Calculated properties

At the an estimate of Ce³⁺'s light (PBEsol ΔSCF and a learned potential's force constants, scaled to measurement) level, M-type GdTaO4 shows an estimated Eem (Ce³⁺, 5d→4f) of 2.82 eV. According to an estimate of Ce³⁺'s light (r²SCAN+U ΔSCF and a learned potential's force constants, scaled to measurement), Ba3Sc2O5Cl2 (space group I4/mmm) has an estimated Eem (Ce³⁺, 5d→4f) of 2.75 eV. According to an estimate of Ce³⁺'s light (r²SCAN+U ΔSCF and a learned potential's force constants, scaled to measurement), Cs2RbYF6 (space group Fm-3m) has an estimated Eem (Ce³⁺, 5d→4f) of 3.62 eV. At the an estimate of Ce³⁺'s light (PBEsol ΔSCF and a learned potential's force constants, scaled to measurement) level, Cs3LaH6 (space group Fm-3m) shows an estimated Eem (Ce³⁺, 5d→4f) of 2.01 eV. At the an estimate of Ce³⁺'s light (r²SCAN+U ΔSCF and a learned potential's force constants, scaled to measurement) level, SrGe4O9 (space group P321) shows an estimated Eem (Ce³⁺, 5d→4f) of 3.81 eV. At the an estimate of Ce³⁺'s light (PBEsol ΔSCF and a learned potential's force constants, scaled to measurement) level, K3GdSc2O6 (space group C2/m) shows an estimated Eem (Ce³⁺, 5d→4f) of 1.93 eV.